{"compound": "cubic Sc2O3", "space_group": "Ia-3", "measured": "shear modulus = 90 GPa (cubic, 293 K), Young's modulus = 227.6 GPa (sonic resonance)", "method": "DFT (r2SCAN)", "shear elastic modulus [GPa]": 87, "Young's modulus [GPa]": 225}
{"compound": "Al4 Mn1 Ru5", "space_group": "P4/mmm, No. 123", "method": "DFT (r2SCAN)", "shear elastic modulus [GPa]": 123, "Young's modulus [GPa]": 311, "Poisson ratio": 0.26, "crystal density [g/cm^3]": 8.37, "hydrostatic bulk modulus [GPa]": 218, "universal anisotropy index A^U": 0.17}
{"compound": "FeIrO4", "space_group": "I41md", "method": "r²SCAN+U", "shear elastic modulus [GPa]": 89.0, "Young's modulus [GPa]": 236, "Poisson ratio": 0.33, "crystal density [g/cm^3]": 8.17, "hydrostatic bulk modulus [GPa]": 224, "universal anisotropy index A^U": 2.6}
{"compound": "Co1 Cu6 Ga8", "space_group": "Pm-3m, No. 221", "method": "DFT (r2SCAN)", "shear elastic modulus [GPa]": 33, "Young's modulus [GPa]": 90}